Simulation summary

scandium phosphate in P6$_{3}$mc | r2SCAN (remark: without LO-TO splitting) | highest-frequency Γ mode without LO–TO splitting 1195 cm-1
Al$_{3}$AuMg$_{3}$Si$_{2}$ in P$\bar{6}$2m | PET-OMat-S (machine-learned potential) (remark: without LO-TO splitting) | highest-frequency Γ mode without LO–TO splitting 334 cm-1
Hf3NbNi2 in Fmm2 | PET-OMat-S (machine-learned potential) (remark: without LO-TO splitting) | highest-frequency Γ mode without LO–TO splitting 254 cm-1
SnNiCo$_{2}$ in P4/mmm | SevenNet-l3i5 (machine-learned potential) (remark: without LO-TO splitting) | highest-frequency Γ mode without LO–TO splitting 247 cm-1
NaO$_{2}$Cl in C2/c, +1% uniaxial strain along [001], other dimensions held | r2SCAN (remark: without LO-TO splitting) | highest-frequency Γ mode without LO–TO splitting 839 cm-1
GaCo$_{2}$Ge in Fm$\bar{3}$m | PBEsol (remark: without LO-TO splitting) | highest-frequency Γ mode without LO–TO splitting 221 cm-1
Co4NiPtGa6 in I4/mmm | PBEsol (remark: without LO-TO splitting) | highest-frequency Γ mode without LO–TO splitting 284 cm-1
ordered Mo$_{0.5}$W$_{2.5}$Ta in Pm | EAM (force field) (remark: without LO-TO splitting) | highest-frequency Γ mode without LO–TO splitting 236 cm-1
AlCo$_{7}$ in Fm$\bar{3}$m | SevenNet-0 (machine-learned potential) (remark: without LO-TO splitting) | highest-frequency Γ mode without LO–TO splitting 353 cm-1
GaZnYMg in F$\bar{4}$3m | HSE06 (remark: without LO-TO splitting) | highest-frequency Γ mode without LO–TO splitting 211 cm-1
Au$_{3}$YO$_{6}$ in C2/m | MACE-MPA-0+D3(BJ) (machine-learned potential) (remark: without LO-TO splitting) | highest-frequency Γ mode without LO–TO splitting 628 cm-1
CrIn$_{3}$O$_{6}$ in R$\bar{3}$ | r2SCAN+U (remark: without LO-TO splitting) | highest-frequency Γ mode without LO–TO splitting 668 cm-1
Pd$_{8}$PtMg$_{3}$ in R$\bar{3}$m | PBEsol (remark: without LO-TO splitting) | highest-frequency Γ mode without LO–TO splitting 323 cm-1
Mg$_{4}$KSb$_{3}$ in R$\bar{3}$m, +3% biaxial strain in the (0001) plane, other dimensions held | r2SCAN (remark: without LO-TO splitting) | highest-frequency Γ mode without LO–TO splitting 303 cm-1
Heusler Co2MnGa in Fm-3m | PET-OMat-S (machine-learned potential) (remark: without LO-TO splitting) | highest-frequency Γ mode without LO–TO splitting 260 cm-1 [measured: Co2MnGa (Fm-3m): highest zone-centre phonon 260 cm⁻¹ (film, room-temperature infrared reflectance and transmittance)]
IrAgCu2Co4 in P3m1 | MACE-MPA-0 (machine-learned potential) (remark: without LO-TO splitting) | highest-frequency Γ mode without LO–TO splitting 269 cm-1